Calculated properties

[r2SCAN+rVV10] K3Tl5Br8 (space group R-3m): phonon contribution to the entropy (T = 50 K) = 245 J/(mol K), phonon contribution to the entropy (T = 100 K) = 470 J/(mol K), phonon contribution to the entropy (T = 200 K) = 733 J/(mol K), phonon contribution to the entropy (T = 298 K) = 890 J/(mol K), phonon contribution to the entropy (T = 600 K) = 1166 J/(mol K), phonon contribution to the entropy (T = 1000 K) = 1370 J/(mol K)
[r2SCAN meta-GGA] silver zinc palladium fluoride AgZnPdF6 (space group C2/c): phonon contribution to the entropy (T = 50 K) = 31.5 J/(mol K), phonon contribution to the entropy (T = 100 K) = 86.4 J/(mol K), phonon contribution to the entropy (T = 200 K) = 185.4 J/(mol K), phonon contribution to the entropy (T = 298 K) = 260.1 J/(mol K), phonon contribution to the entropy (T = 600 K) = 405.9 J/(mol K), phonon contribution to the entropy (T = 1000 K) = 518.4 J/(mol K)
[r2SCAN+rVV10] cesium cerium sulfide CsCeS2 (space group R-3m): phonon contribution to the entropy (T = 50 K) = 24.4 J/(mol K), phonon contribution to the entropy (T = 100 K) = 62.4 J/(mol K), phonon contribution to the entropy (T = 200 K) = 118.8 J/(mol K), phonon contribution to the entropy (T = 298 K) = 156.0 J/(mol K), phonon contribution to the entropy (T = 600 K) = 224.0 J/(mol K), phonon contribution to the entropy (T = 1000 K) = 274.4 J/(mol K)
[r2SCAN+rVV10] rock-salt PbSe (space group Fm-3m): phonon contribution to the entropy (T = 50 K) = 23.2 J/(mol K), phonon contribution to the entropy (T = 100 K) = 50.0 J/(mol K), phonon contribution to the entropy (T = 200 K) = 82.2 J/(mol K), phonon contribution to the entropy (T = 298 K) = 101.6 J/(mol K), phonon contribution to the entropy (T = 600 K) = 136.2 J/(mol K), phonon contribution to the entropy (T = 1000 K) = 161.6 J/(mol K); vs experimental value: standard entropy 106.7 J/(mol K) (single crystal, 298 K, recalculated from 673-873 K data, electrochemical cell)
[r2SCAN+U] Mn3O4 (space group I41/amd): phonon contribution to the entropy (T = 50 K) = 5.6 J/(mol K), phonon contribution to the entropy (T = 100 K) = 26.6 J/(mol K), phonon contribution to the entropy (T = 200 K) = 80.5 J/(mol K), phonon contribution to the entropy (T = 298 K) = 128.1 J/(mol K), phonon contribution to the entropy (T = 600 K) = 233.8 J/(mol K), phonon contribution to the entropy (T = 1000 K) = 319.2 J/(mol K); vs experimental value: standard entropy 164.1 J/(mol K) (298.15 K, evaluated compilation)
[r2SCAN+rVV10] barium cadmium antimonide Ba2Cd2Sb3 (space group C2/m): phonon contribution to the entropy (T = 50 K) = 65.1 J/(mol K), phonon contribution to the entropy (T = 100 K) = 154.0 J/(mol K), phonon contribution to the entropy (T = 200 K) = 264.6 J/(mol K), phonon contribution to the entropy (T = 298 K) = 332.5 J/(mol K), phonon contribution to the entropy (T = 600 K) = 453.6 J/(mol K), phonon contribution to the entropy (T = 1000 K) = 542.5 J/(mol K)
[r2SCAN+rVV10] helium (He) (space group Fm-3m): phonon contribution to the entropy (T = 50 K) = 57.9 J/(mol K), phonon contribution to the entropy (T = 100 K) = 75.1 J/(mol K), phonon contribution to the entropy (T = 200 K) = 92.4 J/(mol K), phonon contribution to the entropy (T = 298 K) = 102.3 J/(mol K), phonon contribution to the entropy (T = 600 K) = 119.8 J/(mol K), phonon contribution to the entropy (T = 1000 K) = 132.5 J/(mol K)
[r2SCAN meta-GGA] Hf3O3N2 (space group Cm): phonon contribution to the entropy (T = 50 K) = 11.2 J/(mol K), phonon contribution to the entropy (T = 100 K) = 41.6 J/(mol K), phonon contribution to the entropy (T = 200 K) = 104.8 J/(mol K), phonon contribution to the entropy (T = 298 K) = 159.2 J/(mol K), phonon contribution to the entropy (T = 600 K) = 277.6 J/(mol K), phonon contribution to the entropy (T = 1000 K) = 374.4 J/(mol K)
[r2SCAN+U] strontium cobalt ruthenium oxide Sr6CoRu2O12 (space group C2/m): phonon contribution to the entropy (T = 50 K) = 36 J/(mol K), phonon contribution to the entropy (T = 100 K) = 136 J/(mol K), phonon contribution to the entropy (T = 200 K) = 340 J/(mol K), phonon contribution to the entropy (T = 298 K) = 500 J/(mol K), phonon contribution to the entropy (T = 600 K) = 830 J/(mol K), phonon contribution to the entropy (T = 1000 K) = 1088 J/(mol K)
[r2SCAN meta-GGA] Zn3GaCr8S16 (space group R3m): phonon contribution to the entropy (T = 50 K) = 36 J/(mol K), phonon contribution to the entropy (T = 100 K) = 160 J/(mol K), phonon contribution to the entropy (T = 200 K) = 451 J/(mol K), phonon contribution to the entropy (T = 298 K) = 680 J/(mol K), phonon contribution to the entropy (T = 600 K) = 1134 J/(mol K), phonon contribution to the entropy (T = 1000 K) = 1484 J/(mol K)
[r2SCAN+U] sodium nickel carbonophosphate (Na3Ni(CO3)(PO4)) (space group P2_1/m): phonon contribution to the entropy (T = 50 K) = 14 J/(mol K), phonon contribution to the entropy (T = 100 K) = 64 J/(mol K), phonon contribution to the entropy (T = 200 K) = 168 J/(mol K), phonon contribution to the entropy (T = 298 K) = 250 J/(mol K), phonon contribution to the entropy (T = 600 K) = 428 J/(mol K), phonon contribution to the entropy (T = 1000 K) = 580 J/(mol K)
[r2SCAN meta-GGA] Mg3Si9B36C (space group R3m): phonon contribution to the entropy (T = 50 K) = 20 J/(mol K), phonon contribution to the entropy (T = 100 K) = 78 J/(mol K), phonon contribution to the entropy (T = 200 K) = 250 J/(mol K), phonon contribution to the entropy (T = 298 K) = 461 J/(mol K), phonon contribution to the entropy (T = 600 K) = 1049 J/(mol K), phonon contribution to the entropy (T = 1000 K) = 1597 J/(mol K)